Computed values

We ran PET-OMAD-S (machine-learned potential) on In2Al4P5Sb in No. 156 (remark: without LO-TO splitting) and found that its highest zone-center phonon is 441 cm-1. We ran r²SCAN on Cu8ZnAl2 in No. 2 (remark: metallic, and in good metals electrons carry most of the heat) and found that its bulk over shear modulus is 3.34, its longitudinal sound speed is 5.14 km/s, its transverse sound speed is 2.38 km/s, its mean sound speed is 2.68 km/s, its Debye temperature is 348 K and its minimum lattice thermal conductivity is 1.0 W/(m K). We ran r2SCAN + spin-orbit coupling on NbCrGe in P-62m and found that its spin magnetisation is 0.59 T. We ran r²SCAN on Ag3Ir on a-HfO2 (remark: a learned potential made the glass) and found that its work function of the parted electrode is 4.177 eV and its unrelaxed work of separation is 0.621 J/m². As measured, unstrained FeSn2 (I4/mcm) has a volume of 18.97 Å³/atom (diffraction). When iron distannide (FeSn2) in No. 140 (under biaxial strain of -1.6% in the (001) plane) is calculated with WC, the volume is 17.8 Å³/atom. In experiments on PbF2 (Pnma), the volume is 16.01 Å³/atom (diffraction). We ran WC on α-PbF2 in Pnma and found that its volume is 15.6 Å³/atom. When the (110) face of Ag2ZnGeTe4 in No. 82 (Te termination above AgZn, from the bulk band edges) is calculated with r2SCAN+rVV10, the surface electron affinity is 5.16 eV. When Na4BaAs2 in R-3m is calculated with r2SCAN+rVV10, the shear modulus is 20 GPa and the Young's modulus is 49 GPa. When ordered W0.5Mo0.5Al5 in No. 149 is calculated with PET-OMat-S (machine-learned potential), the bulk modulus is 143 GPa. We ran r2SCAN and r2SCAN+rVV10 on Ag3VTe4 in No. 215 and found that its largest Pockels coefficient is 0.42 pm/V, its largest n3r is 9.82 pm/V, its largest n3r over the permittivity along the field is 1.06 pm/V and its refractive index is 2.868. We ran r²SCAN on tellurium(IV) fluoride (TeF4) in No. 19 and found that its refractive indices for light polarised (along a) is 1.580, its refractive indices for light polarised (along b) is 1.706 and its refractive indices for light polarised (along c) is 1.642. We ran r²SCAN on TbNiAl in P-62m (remark: 4f moments left out) and found that its magnetic moment is 0.00 μB/atom. We ran r2SCAN+U on CuNiF4 in Pc and found that its nearest neighbours (Cu–F) is 1.87 Å and its nearest neighbours (Ni–F) is 1.99 Å. When platinous sulfide (PtS) in No. 84 (under biaxial strain of -1% in the (100) plane) is calculated with r²SCAN, the energy relative to the unstrained cell is 2.581 meV/atom and the mean in-plane stress, positive in tension is -2.387 GPa. When a F-for-Se substitution in ordered ZnTe0.25Se0.75 in No. 160 (Wyck. 3a, frac. coords. 0 0 0.56) is calculated with HSE06, the transition level above valence band (+1/-1) is 1.20 eV and the transition level below conduction band (+1/-1) is 0.31 eV. We ran r²SCAN on ordered ScMg0.5Zn0.5Pt2 in No. 166 and found that its permittivity at 633 nm (ε1) is -10 and its permittivity at 633 nm (ε2) is 5.2. We ran r²SCAN on Ba2ThTcO6 in Fm-3m and found that its electrons per atom (filled shells, Tc 4d) is 4.7, its band centre from the valence band top (filled shells, Tc 4d) is -3.41 eV, its electrons per atom (filled shells, O 2p) is 4.9 and its band centre from the valence band top (filled shells, O 2p) is -3.47 eV. We ran r2SCAN+rVV10 on amorphous (HfO2)0.545(La2O3)0.201(Al2O3)0.097(ZrO2)0.156 (remark: a learned potential made the glass; this method failed its lab check; its conductivities tend to be low) and found that its Allen-Feldman thermal conductivity (600 K) is 0.907 W/(m K). We ran r2SCAN+U on SrFeIrO5 in P-1 and found that its bulk over shear modulus is 2.08, its longitudinal sound speed is 4.80 km/s, its transverse sound speed is 2.60 km/s, its mean sound speed is 2.90 km/s, its Debye temperature is 366 K and its minimum lattice thermal conductivity is 1.0 W/(m K). When Mn4Fe in No. 87 is calculated with GGA-PBEsol (remark: doubtful: it relaxed to a cell whose proportions differ from the given one's by over 8%), the formation energy is 0.08 eV/atom. When Sm2O2Se in No. 164 is calculated with r2SCAN shifted to the HSE06 gap (remark: 4f levels left out), the onset of direct absorption at 1 per μm is 4.08 eV, the theoretical onset above band gap is 0.96 eV, the onset of direct absorption at 10 per μm is 4.67 eV, the direct absorption at 589 nm is 0.00 per μm and the efficiency of an ideal solar cell 0.5 μm thick by direct absorption is 0.1 %. We ran r²SCAN on Ag6SnF12 in No. 148 and found that its electrons per atom (filled shells, Ag 4d) is 9.7, its band centre from the Fermi level (filled shells, Ag 4d) is -1.70 eV, its electrons per atom (filled shells, Sn 5s) is 0.5, its band centre from the Fermi level (filled shells, Sn 5s) is -8.33 eV, its electrons per atom (filled shells, Sn 5p) is 0.7 and its band centre from the Fermi level (filled shells, Sn 5p) is -5.97 eV. We ran r²SCAN on ordered Sr0.5Ca0.5PtGa2 in No. 38 and found that its plasma frequency is 4.43 eV, its rms Fermi velocity is 6.28 ×10⁵ m/s, its resistivity times mean free path is 16.5 ×10⁻¹⁶ Ω m², its lowest plasma frequency is 3.68 eV, its highest plasma frequency is 5.16 eV and its resistivity times mean free path along best axis is 12.4 ×10⁻¹⁶ Ω m². When the (110) face of Rb2VO(P2O7) in No. 19 (O termination above RbO, from the bulk band edges) is calculated with r2SCAN+U, the surface electron affinity is 2.64 eV.